DFT results

1. anti-CdCl2-type diyttrium carbide, +0.8% equibiaxial strain in (0001): r²SCAN+D3(BJ)-ATM volume per atom 23.2 Å3/atom; vs experimental value: unstrained Y2C (R-3m): volume 22.71 Å³/atom (diffraction)
2. TaPd$_{8}$Zn$_{2}$ in No. 12: r2SCAN electron occupation of the 5d subshell per tantalum atom 3.6, band center ε_5d − E$_{F}$ of occupied Ta states -3.42 eV, electron occupation of the 4d subshell per palladium atom 9.4, band center ε_4d − E$_{F}$ of occupied Pd states -3.05 eV, electron occupation of the 3d subshell per zinc atom 10, band center ε_3d − E$_{F}$ of occupied Zn states -7.24 eV
3. PtCu$_{5}$Au$_{2}$ in No. 139: r2SCAN Bader volume averaged over Pt sites 18.2 Å3, Bader volume averaged over Cu sites 11.1 Å3, Bader volume averaged over Au sites 17.4 Å3
4. Y$_{2}$IrCo$_{3}$ in No. 166: PET-OMat-S (machine-learned potential) incompressibility 112 GPa
5. In2Se3-oct/PtTeS heterobilayer: HSE06 with r²SCAN's spin-orbit shift calculated energy gap of the bottom layer 1.23 eV, calculated energy gap of the top layer 1.50 eV
6. YScRuO$_{6}$ in No. 163: HSE06 calculated min. direct gap 0.48 eV
7. K$_{3}$Ge(OH)S$_{3}$·H$_{2}$O in No. 2: r²SCAN+rVV10 volume per atom 18.7 Å3/atom
8. MgMo$_{4}$Ir$_{5}$ in No. 123: SevenNet-l3i5 (machine-learned potential) volume per atom 15.3 Å3/atom
9. Ca$_{2}$Ir$_{3}$ZnGa$_{4}$ in No. 115: r2SCAN heat of formation -0.58 eV per atom
10. CoAsO4 in C2/m: mBEEF (remark: doubtful) reciprocal of the direction-averaged inverse hole effective mass 3.426 m_0
11. non-crystalline Se-Ge-Ga (25 at.% Ge and 10 at.% Ga, balance Se): r²SCAN+rVV10 (remark: a learned potential made the glass; this method failed its lab check; its conductivities tend to be low) thermal conductivity at 600 K from Allen-Feldman theory 0.163 W/mK
12. MnRh$_{2}$TeO$_{8}$ in No. 10: r²SCAN+U electronic density of states N(E$_{F}$) with SO coupling 0.33 per eV per atom
13. Na3Se4 in C2: r²SCAN+rVV10 G-modulus 12 GPa, modulus of elasticity 30 GPa
14. orthorhombic Rh₂Si₂U in Fmmm, biaxially strained by +0.75% in the (110) plane: PBEsol magnetic moment 0.00 μB per atom
15. SrScPt in No. 129: r2SCAN Bader volume averaged over Sr sites 23.4 Å3, Bader volume averaged over Sc sites 12.4 Å3, Bader volume averaged over Pt sites 45.6 Å3
16. Ba4PtSI2 in P2/m: HSE06 density of states N(E) averaged over approximately E$_{F}$ ± 0.2 eV 0.409 states/eV per atom
17. TaMn2 in P63/mmc: HSE06, corrected for spin-orbit coupling heat of formation 0.16 eV per atom; vs experimental value: formation enthalpy -43 kJ/mol (by direct synthesis calorimetry)
18. CuBa₂SbO₆ in I4/mmm, #139: HSE06 calculated min. direct gap 1.67 eV, calculated band gap with SOC 0.94 eV, calculated minimum vertical band gap in the presence of SOC 1.68 eV
19. Y$_{2}$MnFeGe$_{2}$C in No. 8: r2SCAN magnetic moment 0.13 μB per atom
20. NaZnMoO$_{4}$(OH) in No. 62: r2SCAN Frohlich constant for electrons 6.26, average longitudinal optical (LO) phonon energy 41 meV
21. RbLiNpCl$_{6}$ in No. 163: r²SCAN+U magnetic moment 0.33 μB per atom
22. TiCuZn$_{11}$ in No. 12: r2SCAN Ti 3d projected DOS at the Fermi level (states/eV per Ti atom) 1.17, Cu 3d projected DOS at the Fermi level (states/eV per Cu atom) 0.054, Zn 3d projected DOS at the Fermi level (states/eV per Zn atom) 0.006
23. Fe$_{3}$Ge$_{4}$ in No. 12: r2SCAN C44 84.7 GPa, C55 80.9 GPa, C66 66.4 GPa, C15 -25.4 GPa, C25 12.7 GPa, C35 -17.2 GPa
24. a-Fe-B-Nb (26 at.% B and 12 at.% Nb, balance Fe): r2SCAN (remark: a learned potential made the glass) dens. 7.421 g cm⁻³, formation energy -0.030 eV per atom